DFT results

As measured, FeCuS2 (I-42d) has an ordered moment of 3.9 μB (chalcopyrite, for Fe). FeCuS$_2$ [No. 122] was studied in r2SCAN+rVV10, where its spin moment of Fe equals 3.34 μB. Within rVV10, PrFe4P12 [Im-3] (remark: 4f moments left out) is found to have a spin moment of Fe of 0.00 μB. Within optB86b-vdW, cadmium ferrite (Fe$_2$CdO$_4$) is found to have a spin moment of Fe of 3.58 μB. Measurements on FeNdO3 (Pnma) find an ordered moment of 4.57 μB (for Fe, 43 K, neutron powder diffraction). Within vdW-DF2, FeNdO$_3$ perovskite (remark: 4f moments left out) is found to have a spin moment of Fe of 3.56 μB. Al$_2$FeO$_4$ spinel was studied in HSEsol, where its spin moment of Fe equals 3.28 μB.